Simulation summary

According to PET-MAD-S 1.6 (machine-learned potential), gallium antimonide (GaSb) (R-3m) (+2% strain applied along the [0001] axis) has an E_strain of 3.047 meV per atom and an applied uniaxial stress (σ > 0 for tension) of 1.693 GPa.
At the SCAN+rVV10 level, Cd3PbS4 (Pm-3m) shows a density of states within about 0.4 eV of the Fermi energy of 0.105 states/eV per atom and a mixing enthalpy with respect to Fm-3m PbS and Fm-3m CdS of 59.53 meV per atom.
According to r²SCAN, Sr2Ag6ZnIn (C2/m) has an ε_2^inter(3 eV) of 2.9 and an ε_2^inter(5 eV) of 3.6.
According to r²SCAN, VMn2Ir (Fm-3m) has a total magnetic moment per atom of 1.05 μB per atom.
At the PBEsol level, BaCaCdAs2 (Cmc2_1) shows a mean atomic volume of 27.4 A^3/atom.
At the HSE06 level, Lu5YO9 (P31m) (on the lattice of La5YO9) shows a calculated direct band gap of 4.558 eV.
According to r²SCAN, YMg2AgAu4 (R-3m) has a reflection dip wavelength λ_dip of 460 nm and a reflectivity at the dip of 56 %.
At the r²SCAN level, Cu2AlSe2S (Cc) shows a magnitude of C_Q(S) of 2.64 MHz and a highest pure quadrupole resonance frequency of sulfur of 1.46 MHz.
At the r2SCAN+DMFT at 600 K level, CrNb2O3 (P4/mmm) (double counting: following, bands: r2scan, kelvin: 600) shows a share of the density of states projected onto magnetic ions at the poorer gap edge in dynamical mean-field theory (0 if there is no gap or a wide band sets it) of 0.00 %.
According to rVV10, Sn4TiS4Se6 (P3m1) has a frequency of the lowest Γ-point optical mode (negative values denote imaginary frequencies) of -51.95 1/cm.
According to r2SCAN+rVV10, Fm-3m Al(110) on P-1 Bi4O7(010), fit 3 has a shortest interatomic distance across the interface of 1.72 Å and a potential step due to the interface dipole of 0.817 eV.
According to r²SCAN, ZrVGa (Pnma) has a shortest V–Ga distance of 2.60 Å and a shortest Zr–Ga distance of 2.80 Å.
According to r²SCAN, Ti3Ni4Sb4 (I-42m) has a mass-specific isochoric heat capacity at 298 K of 0.292 J/g·K.
At the r2SCAN+rVV10 level, beta-lithium aluminum hydride shows an electric field gradient V_zz at Li of 0.011 ×10²¹ V/m², a η of the EFG at Li of 0.02, a magnitude of C_Q(Li) of 0.011 MHz, a highest pure quadrupole resonance frequency of lithium of 0.006 MHz, an electric field gradient V_zz at Al of 1.67 ×10²¹ V/m² and a η of the EFG at Al of 0.00.
At the HSEsol level, Sr5Nb4O15 (P-3c1) shows a cell parameter a of 5.610 Å and a c-axis length of 22.732 Å. Measurements on it find a = 5.666, c = 22.968 Å (293 K, diffraction).
According to PBEsol, SrAgAuAl3 (P6_3/mmc) has a K_0 of 83 GPa.
At the N12 level, hexagonal molybdenum phosphide shows a frequency of the lowest Γ-point optical mode (negative values denote imaginary frequencies) of 427.5 1/cm.
According to r²SCAN, Sr4RhCu3 (Pmm2) has a mean atomic volume of 27.6 A^3/atom.
According to r²SCAN, Ba2Cu3AmO6 (P4/mmm) has a DOS at E_F with SOC of 0.24 per eV per atom.
According to PBEsol, BeCd6S7 (R3m) has a hole effective mass m_h* harmonically averaged over directions of 0.404 m0.
According to LDA, HfTaIr4Zn2 (P4/mmm) (remark: doubtful: it includes the strain energy of another functional's geometry) has an E_form of -0.62 eV per atom.
According to r2SCAN with HSE06's shift, amorphous SiC:H (69 at.% Si, 10 at.% C and 21 at.% H, 2.066 g/cm3) (remark: a learned potential made the glass; this method failed a lab check: refractive index) has an optical constant n at 633 nm of 3.725.
At the r²SCAN level, Ba2Pd4In3Sb (P-4m2) shows a hyperbolic bandwidth of 0.00 eV and an average interband ε₂ between 800 and 2500 nm of 36.
According to PET-MAD-S 1.6 (machine-learned potential), Hf5ZrSe8 (P1) (+1% uniaxial strain along [001], other dimensions held) has an E_strain of 1.287 meV per atom and an applied uniaxial stress (σ > 0 for tension) of 1.767 GPa.
At the PBEsol, with HSE06's band energies level, ScAlN2 (Pmc21) shows a magnitude of the Seebeck coefficient at an electron concentration of 10¹⁸ cm⁻³ in that model of 460 μV K⁻¹ and an electron density-of-states effective mass (HSE06) of 0.82 m0.
At the r²SCAN level, Cu4NiSe4 (I-42m) shows an electric field gradient V_zz at Ni of 0.53 ×10²¹ V/m², a η of the EFG at Ni of 0.26, a magnitude of C_Q(Ni) of 2.06 MHz, a highest pure quadrupole resonance frequency of nickel of 1.04 MHz, an electric field gradient V_zz at Se of 9.85 ×10²¹ V/m² and a η of the EFG at Se of 0.13.
According to r²SCAN, the 99Ru Mössbauer parameters of RuIr2Cu (P4/mmm) has a chemical isomer shift of Ru relative to ruthenium metal of -0.07 mm/s, an e²qQ for Ru of -0.21 mm/s, an electric field gradient V_zz at Ru of -2.73 ×10²¹ V/m² and a η of the EFG at Ru of 0.00.
At the r²SCAN level, SrAgAu2Al2 (P-3m1) shows an ε′(633 nm) of -3.5 and an ε″(633 nm) of 11.
At the r2SCAN+rVV10 with HSE06 band edges level, an arsenic atom occupying a selenium lattice site in NaCl-type calcium selenide (at the allowed chemical potentials that minimize its formation energy) shows a midgap formation energy of 0.60 eV.
According to r2SCAN+U+rVV10, NaFeI4 (I-4) has a magnitude of the spin contribution to the iron magnetic moment in the presence of SOC of 3.82 Bohr magnetons.
According to r2SCAN with HSE06 band edges, a nitrogen vacancy defect in β-strontium cyanamide (R-3m) has a (0/+1) CTL above the VBM of 3.57 eV, a (0/+1) CTL below the CBM of 0.81 eV, a (−1/0) CTL above the VBM of 4.26 eV and a (−1/0) CTL below the CBM of 0.12 eV.
At the HSE06 level, Cs4BaSr3Bi4 (I-42m) (under biaxial strain of -0.8% in the (001) plane) shows a mean atomic volume of 51.5 A^3/atom.